DFT results

DFT-r2SCAN run on Ba3InSn8 (No. 156) (remark: metallic, and in good metals electrons carry most of the heat) finished: bulk/shear modulus ratio = 1.39, speed of sound (longitudinal) = 2.67 km s⁻¹, shear wave velocity = 1.62 km s⁻¹, average speed of sound = 1.79 km s⁻¹, Debye temperature θD = 168 K, κph,min = 0.33 W/m-K
DFT-r2SCAN run on Na6OTe2 (No. 164) finished: lowest zone-center optical phonon frequency (negative if imaginary) = 39.94 cm⁻¹, average ε∞ = 4.332, orientationally averaged refractive index in the long-wavelength limit = 2.081, refractive index difference ne − no = 0.046
DFT-r2SCAN run on Tl3U (No. 221) finished: unscreened Drude plasma frequency ħω_p = 4.72 eV, position of the lowest plasmon resonance = 11.02 eV, −ε1/ε2 at 633 nm = 0.79, αs (opaque sample) = 29 %, daylight transmission at 10 nm thickness = 23 %, mean imaginary dielectric constant ε₂ due to interband transitions at wavelengths of 800 to 2500 nm = 54
DFT-r2SCAN run on HgPdPr (No. 189) finished: shortest Pd–Hg distance = 2.85 angstrom, shortest Pr–Pd distance = 3.10 angstrom
DFT-r2SCAN run on Cd3Li13 (No. 38) finished: Cd-4d N(EF) per eV per Cd atom = 0.005
DFT-r2SCAN run on Ga8Rh4Sc3 (No. 225) finished: density of states at the Fermi level = 0.37 per eV per atom
r2SCAN+U run on NaCu2AcF8 (I422) finished: calculated bandgap = 3.67 eV
r2SCAN+U+rVV10 shifted to the HSE06 gap run on C4H6NiO6 (No. 14) finished: real part of the refractive index for E ∥ a at 589 nm = 1.63, nb(589 nm) = 1.65, RI (λ = 589 nm, ⊥ ab plane) = 1.68
the study of a defect in HSE06 (with r2SCAN+rVV10's lattice and size correction) run on Cd4SSeTe2 (No. 121), interstitial H finished: H⁺ interstitial formation energy at the valence band edge with respect to gas-phase H2 (HSE06 hybrid functional) = 0.34 eV
r2SCAN+U run on Bi2CoO6Sn (No. 14), absolute temperature 300 K finished: upper cut-off frequency enclosing 50% of the integrated spectral thermal conductivity κ(ω) for 100 nm grains = 86 cm⁻¹, upper cut-off frequency enclosing 90% of the integrated spectral thermal conductivity κ(ω) for 100 nm grains = 350 cm⁻¹
DFT-r2SCAN run on CoGe (No. 189), spin-orbit: if heavy finished: e-ph-limited resistivity at 300 K, minimised over current direction = 2.33 uOhm cm, ratio of the largest to the smallest principal resistivity = 23.07, phonon-limited resistivity at 77 K from the Ziman formula (r2SCAN, including any spin-orbit correction) = 0.90 uOhm cm, (1/ρ)(dρ/dT) of the phonon-limited resistivity at 300 K in r2SCAN with any SOC correction = 0.371 % per K, r2SCAN Drude scattering time τ of electrons at 300 K, including any SOC correction = 30.2 fs, plasma frequency (r2SCAN, with any SOC correction) = 5.01 eV
r2SCAN+U run on O9P2SiV (No. 130) finished: mean atomic volume = 12.0 Å³ per atom [experimental value: volume = 12.02 Å³/atom (diffraction)]
DFT-HSE06 run on Cs2I4Zn (No. 62) finished: calculated bandgap = 4.34 eV
r2SCAN+U run on MgMnO(PO4) (Cc) finished: elastic shear modulus = 52 GPa, Young's modulus = 135 GPa
DFT-r2SCAN run on CrEr9Fe2Tb9Te6 (No. 189) (remark: 4f levels left out) finished: calculated bandgap = 0.00 eV
r2SCAN+rVV10 run on ZnS (100) (F-43m) deposited on Ta3N5 (110) (Cmcm) finished: work of separation per unit area = 1.03 J/m², minimum distance across the interface d_min = 1.97 angstrom, interface dipole Δ = 0.59 eV
DFT-r2SCAN run on CuFeLa2O6 (No. 12) finished: Curie temperature TC = 756 K, T_ord (mean field) = 973 K, Curie-Weiss temperature θCW = -438 K, bandwidth of spin-wave excitations = 482 meV, spin stiffness D = 1140 meV Å², exchange stiffness constant Aex = 12 pJ/m
DFT-r2SCAN run on Li2AgInCl6 (R3) finished: shortest Li–Cl distance = 2.51 angstrom, shortest In–Cl distance = 2.52 angstrom, shortest Ag–Cl distance = 2.62 angstrom
r2SCAN shifted to the HSE06 gap run on BaF5Gd (No. 15) finished: index of refraction at 589 nm along a principal axis tilted 38° from a = 1.53, n at 589 nm along the indicatrix axis 41° from the crystallographic c axis = 1.55, nb(589 nm) = 1.55
r2SCAN + spin-orbit coupling run on Ag2CuO4P (No. 1), mobile electrons (remark: The undoped crystal's own electrons and holes change the coefficient by 10 μV/K or more up to 10¹⁸ per cm³ at 600 K and up to 10¹⁹ at 900 K, and the second set's often at heavier doping and lower temperature too. Those values hang on the gap, and on giving electrons and holes the same relaxation time. r2SCAN usually makes a gap too narrow. HSE06 gives these bands a gap of 1.60 eV) finished: Seebeck coefficient α for a doping density of 1e+18/cm³ at 300 K = -507 μV/K, Seebeck coefficient α for a doping density of 1e+19/cm³ at 300 K = -311 μV/K, Seebeck coefficient α for a doping density of 1e+20/cm³ at 300 K = -130 μV/K, Seebeck coefficient α for a doping density of 1e+21/cm³ at 300 K = -27 μV/K
r2SCAN+U run on Br6KLiU (No. 163) finished: energy above the convex hull = 10 meV/atom, mass per unit volume = 3.97 g/cm^3
r2SCAN+U run on cubic perovskite AgF3Ni finished: bulk/shear modulus ratio = 2.81, speed of sound (longitudinal) = 5.02 km s⁻¹, shear wave velocity = 2.47 km s⁻¹, average speed of sound = 2.77 km s⁻¹, Debye temperature θD = 357 K, κph,min = 1.0 W/m-K
r2SCAN+rVV10 run on C12H8MnN8 (No. 4) finished: bulk/shear modulus ratio = 3.29, speed of sound (longitudinal) = 3.67 km s⁻¹, shear wave velocity = 1.71 km s⁻¹, average speed of sound = 1.92 km s⁻¹, Debye temperature θD = 262 K, κph,min = 0.83 W/m-K
DD-r2SCANH run on GeLiRuTa (No. 216), lattice fixed to that of LiTaRuSn finished: calculated bandgap = 1.14 eV